{"compound": "CuF2", "space_group": "Pbca", "method": "harmonic phonons (r2SCAN, with PBEsol's Born charges)", "ratio of the lowest phonon gap's upper edge to its lower (1 if there is no gap) by r2SCAN": 1, "zero-point energy by r2SCAN [meV per atom]": 51.3, "vibrational entropy at 298 K by r2SCAN [J/(mol K)]": 72.0, "harmonic heat capacity at 298 K by r2SCAN [J/(mol K)]": 63.0, "lab value": "CuF2 (P21/c): standard entropy = 77.43 J/(mol K) (298.15 K, low-temperature calorimetry); CuF2 (monoclinic, P21/c): heat capacity = 65.6 J/(mol K) (298 K)"}
{"compound": "MgAl2Ge2", "space_group": "P-3m1", "system": "element: Ge", "method": "PBEsol, harmonic, at constant volume", "harmonic heat capacity at 298 K by PBEsol [J/(mol K)]": 115.0}
{"compound": "D022 VAl3", "space_group": "I4/mmm", "method": "PET-OMAD-S (machine-learned potential)", "lowest optical phonon at the zone centre (negative if imaginary) [cm⁻¹]": 227.5, "mean linear thermal expansion coefficient at 300 K [10⁻⁶/K]": 13.13, "thermal expansion coefficient across the c axis at 300 K [10⁻⁶/K]": 13.40, "thermal expansion coefficient along the c axis at 300 K [10⁻⁶/K]": 12.61, "mean Grüneisen parameter at 300 K": 1.815, "heat capacity at constant pressure at 300 K [J/(mol K)]": 88.32}
{"compound": "B₄MoTi", "space_group": "Immm", "method": "PBEsol, harmonic, at constant volume", "harmonic heat capacity at 298 K by PBEsol [J/(mol K)]": 92.4}
{"compound": "Fe₄Pt₂Y", "space_group": "P4₂/mnm", "method": "PBEsol, harmonic, at constant volume", "harmonic heat capacity at 298 K by PBEsol [J/(mol K)]": 165.2}
{"compound": "ThCr2Si2-type Co₂Si₂Sm", "method": "PBEsol, harmonic, at constant volume", "harmonic heat capacity at 298 K by PBEsol [J/(mol K)]": 108.5}
{"compound": "hexagonal niobium diboride (NbB2)", "system": "at p = 6 GPa", "method": "PET-OMAD-S (machine-learned potential)", "lowest optical phonon at the zone centre (negative if imaginary) [cm⁻¹]": 417.8, "mean linear thermal expansion coefficient at 300 K [10⁻⁶/K]": 7.221, "thermal expansion coefficient across the c axis at 300 K [10⁻⁶/K]": 1.760, "thermal expansion coefficient along the c axis at 300 K [10⁻⁶/K]": 18.14, "mean Grüneisen parameter at 300 K": 1.830, "heat capacity at constant pressure at 300 K [J/(mol K)]": 49.50, "lab value": "NbB2 (P6/mmm) at ambient pressure: linear thermal expansion coefficient = 8 10⁻⁶/K (300 to 1300 K), linear thermal expansion coefficient = 5.51 10⁻⁶/K (polycrystal, in the basal plane, 298 to 1023 K, high-temperature X-ray diffraction), linear thermal expansion coefficient = 9.21 10⁻⁶/K (polycrystal, along c, 298 to 1023 K, high-temperature X-ray diffraction); NbB2 (hexagonal, P6/mmm) at ambient pressure: heat capacity = 48 J/(mol K)"}
{"compound": "Ni3HgN", "space_group": "Pm-3m", "method": "PBEsol, quasi-harmonic to first order, at constant pressure", "heat capacity at constant pressure at 300 K by PBEsol [J/(mol K)]": 114.5}